| Compound | Symmetry | System | observed | Functional | Result |
|---|---|---|---|---|---|
| KCl | - | - | linear thermal expansion coefficient = 36.5 10⁻⁶/K (300 K), Grüneisen parameter = 1.54 (298 K, from expansion), heat capacity = 51.3 J/(mol K) (298 K), standard entropy = 82.68 J/(mol K) (298 K) | GGA-PBEsol | orientation-averaged linear thermal expansion coefficient α_L(300 K) 38.06 ×10⁻⁶ K⁻¹; Grüneisen parameter at room temperature 1.607; Cp (300 K) 51.22 J/(mol K); 298.15 K entropy 82.98 J/(mol K) |
| rhombohedral La2FeAlO6 | #148 | - | - | PBEsol, harmonic | vibrational contribution to the entropy at T = 298 K from DFT-PBEsol 209 J/(mol K); lowest phonon frequency at cell-doubling q-points (PBEsol, negative if imaginary) 49 cm^-1; highest zone-centre vibrational frequency in PBEsol neglecting LO–TO splitting 698 cm^-1; average phonon frequency (PBEsol) 325 cm^-1; PBEsol zero-point energy 60.5 meV/atom; ratio of upper to lower edge frequency of the lowest phonon band gap (PBEsol, 1 if no gap) 1 |
| L12 Pt3Sn | #221 | under an applied pressure of 6 GPa | - | GGA-PBEsol | minimum optical phonon frequency ω_min at the Γ point (imaginary modes negative) 98.75 cm^-1; orientation-averaged linear thermal expansion coefficient α_L(300 K) 9.590 ×10⁻⁶ K⁻¹; Grüneisen parameter at room temperature 2.929; Cp (300 K) 100.12 J/(mol K); 298.15 K entropy 166.84 J/(mol K) |
| HoCoPd6 | Fm-3m | - | - | a learned potential, quasi-harmonic to first order, at constant pressure, on a structure that the potential relaxed and DFT didn't | molar heat capacity C_p at room temperature using a machine-learning force field 197.6 J/(mol K) |
| wurtzite CdSe | P63mc | - | linear thermal expansion coefficient = 3.8 10⁻⁶/K (300 K), linear thermal expansion coefficient = 4.4 10⁻⁶/K (wurtzite, in the basal plane, 300 K), heat capacity = 48.8 J/(mol K) (wurtzite, 298 K), standard entropy = 83.3 J/(mol K) (hexagonal, 298 K) | GGA-PBEsol | minimum optical phonon frequency ω_min at the Γ point (imaginary modes negative) 29.87 cm^-1; orientation-averaged linear thermal expansion coefficient α_L(300 K) 3.453 ×10⁻⁶ K⁻¹; basal-plane linear expansion coefficient α_⊥ at room temperature 3.943 ×10⁻⁶ K⁻¹; Grüneisen parameter at room temperature 0.382; Cp (300 K) 48.18 J/(mol K); 298.15 K entropy 86.54 J/(mol K) |
| tetragonal ordered CuI0.5Br0.5 | #115 | - | - | PET-OMAD-S (machine-learned potential) | orientation-averaged linear thermal expansion coefficient α_L(300 K) 13.28 ×10⁻⁶ K⁻¹; Grüneisen parameter at room temperature 1.220; Cp (300 K) 49.20 J/(mol K); 298.15 K entropy 89.10 J/(mol K) |
| CsCl-type CsI | Pm-3m | - | linear thermal expansion coefficient = 48.6 10⁻⁶/K (300 K), Grüneisen parameter = 2.01 (CsCl structure, high-temperature limit), heat capacity = 52.8 J/(mol K) (298.15 K, evaluated compilation), standard entropy = 123.05 J/(mol K) (298.15 K) | PET-OMAD-S (machine-learned potential) | orientation-averaged linear thermal expansion coefficient α_L(300 K) 44.09 ×10⁻⁶ K⁻¹; Grüneisen parameter at room temperature 1.774; Cp (300 K) 53.14 J/(mol K); 298.15 K entropy 123.18 J/(mol K) |
| Nb | - | - | linear thermal expansion coefficient = 7.2 10⁻⁶/K, Grüneisen parameter = 1.68 (at normal volume (V/V0 = 1)), heat capacity = 25.3 J/(mol K) (293 K), standard entropy = 36.4 J/(mol K) (bcc, 298.15 K) | GGA-PBE | orientation-averaged linear thermal expansion coefficient α_L(300 K) 7.617 ×10⁻⁶ K⁻¹; Grüneisen parameter at room temperature 1.701; Cp (300 K) 25.21 J/(mol K); 298.15 K entropy 36.51 J/(mol K) |